r2SCAN gives Li₅OCl₃ (#123) an average volume per atom of 14.0 Å³ per atom. PET-OMAD-S (machine-learned potential) predicts that ordered Mg₀.₇₅Cd₀.₂₅Te (#8) has an average volume per atom of 33.6 Å³ per atom. PET-OMat-S (machine-learned potential) predicts that orthorhombic iron diselenide (at p = 4 GPa) has an average volume per atom of 16.1 Å³ per atom. Experimentally, FeSe2 (Pnnm) at ambient pressure has a volume of 16.58 Å³/atom (diffraction). r2SCAN predicts that AcGaSi (I41md) has an average volume per atom of 24.7 Å³ per atom. r2SCAN gives ordered Ta₀.₅Nb₀.₅P (#123) an average volume per atom of 16.1 Å³ per atom. PET-OMat-S (machine-learned potential) gives zinc-blende aluminum arsenide (#216) (-1% [111] uniaxial strain) an average volume per atom of 23.4 Å³ per atom. Measurements on unstrained AlAs (F-43m) find a volume of 22.67 Å³/atom (diffraction). r2SCAN predicts that Hf₂CTe (#194) has an average volume per atom of 17.6 Å³ per atom. PBEsol predicts that rhombohedral BiAlO₃ has an average volume per atom of 11.0 Å³ per atom. TPSS gives GaBNP (P3m1) (+2.4% biaxial strain in the (0001) plane) an average volume per atom of 12.4 Å³ per atom. r2SCAN gives Pd₃Tl₂Bi (#191) an average volume per atom of 22.0 Å³ per atom. EAM (force field) gives hcp rhenium (at p = 4 GPa) an average volume per atom of 14.6 Å³ per atom. Experiment gives Re (P63/mmc) at ambient pressure a volume of 14.71 Å³/atom (diffraction). r2SCAN predicts that Co₂InSe₄ (#111) has an average volume per atom of 24.9 Å³ per atom. r²SCAN+rVV10 gives TlCuTe (#62) an average volume per atom of 24.1 Å³ per atom. GFN1-xTB (tight binding) gives GaAl₂P₃ (#156) an average volume per atom of 21.8 Å³ per atom. r2SCAN gives cesium hexafluorotantalate (#148) an average volume per atom of 18.2 Å³ per atom. r2SCAN gives orthorhombic hydrogen chloride an average volume per atom of 19.8 Å³ per atom. When HCl (Cmc21) is measured, the volume is 19.77 Å³/atom (diffraction).